Crystal; Symmetry; System; Theory; Remark; Result; measured
YBi2InO6; P2_1/c, #14; hole-type charge carriers; r2SCAN with spin–orbit coupling; -; max. power factor/τ (T = 300 K) 18 ×10¹⁰ W/(m K² s); -
Na2SnCl4I2; I4/mmm, #139; -; WC; -; computed VBM–CBM gap 1.53 eV; -
Lu6Ge4O17; P2/c, #13; point defect H_{i}; DD-RSH-CAM; -; "(−/+) charge transition level above the VBM 5.22 eV; (−/+) charge transition level below the CBM 1.95 eV"; -
YCrAl11; C2/m, #12; -; r2SCAN; -; "distance between nearest aluminum atoms 2.60 Å; Cr–Al nearest-neighbor distance 2.60 Å; Y–Al nearest-neighbor distance 3.23 Å"; -
vanadium pentafluoride; P4/n, #85; at 6 GPa; SevenNet-l3i5+D3(BJ) (machine-learned potential); -; frequency of the lowest Γ-point optical mode (negative values denote imaginary frequencies) 124.0 cm-1; -
amorphous Ta42Hf30Sr15Zr13 oxide; -; -; r2SCAN; a learned potential made the glass; static dielectric constant 17.585; -
CaF2; Fm-3m; La on Ca's site next to interstitial F; HSE06; "the host may rearrange around La_Ca–F_i(-2); the host may rearrange around La_Ca(-2); some electrons of La_Ca(-2) may be the host's own; a lower state of La_Ca(-2) may be missing"; binding energy (Fermi level at the conduction band minimum, energy cost of separating the pair) -0.26 eV; -
Zn3Ta2O8; C2/c, #15; -; r2SCAN; -; mean atomic volume 12.2 Å³/atom; volume = 12.26 Å³/atom (diffraction)